First-principles data

With r2SCAN+U, we obtain for ε-Ag2V4O11 (C2/m) a calculated density of 4.72 g cm⁻³ and a ΔE vs. competing phases of 25 meV/atom.
With HSE06+D3, we obtain for hexagonal MoSeS (P63mc) a net magnetic moment μ of 0.00 μB per atom.
With LDA, we obtain for trigonal Ca2H2Br (P-3m1) an enthalpy of formation of -1.12 eV/atom.
Calculations on MAX-phase Ti2AlN (under biaxial strain of +2.4% in the (0001) plane) with PBEsol yield a perpendicular strain ε⊥ along the (0001) normal of -1.441 %.
With rev-vdW-DF2, we obtain for D022 TaAl3 (P = 6 GPa) a volume of 15.2 Å³/atom. Measurements on TaAl3 (I4/mmm) at ambient pressure find a volume of 15.75 Å³/atom (293 K, diffraction).
With HSE06, we obtain for tetragonal Cs2CdO2 (cesium cadmium oxide) (I4/mmm) a volume of 28.9 Å³/atom.
Calculations on hexagonal Ba3CuMn2O9 (barium copper manganese oxide) (P63/mmc) with r²SCAN yield an enthalpy of formation of -2.21 eV/atom.
With r²SCAN, we obtain for monoclinic LaRhSn intermetallic (C2/m) an enthalpy of formation of -0.94 eV/atom.
With r2SCAN+rVV10, we obtain for a 2D form of monoclinic MoSeTe (Cm) (thickness of 3 layers) (remark: doubtful: it includes the strain energy of another functional's geometry) a cleaving energy of 0.29 J/m².
Calculations on orthorhombic Cs2CoVCl6 (cesium cobalt vanadium chloride) (Pmma) with r²SCAN yield a volume of 27.5 Å³/atom.
Calculations on tetragonal CsCu4Se3 (cesium copper selenide) (P4/mmm) with r²SCAN yield a volume of 21.1 Å³/atom.
Calculations on half-Heusler LiAlGe with r²SCAN yield an enthalpy of formation of -0.36 eV/atom.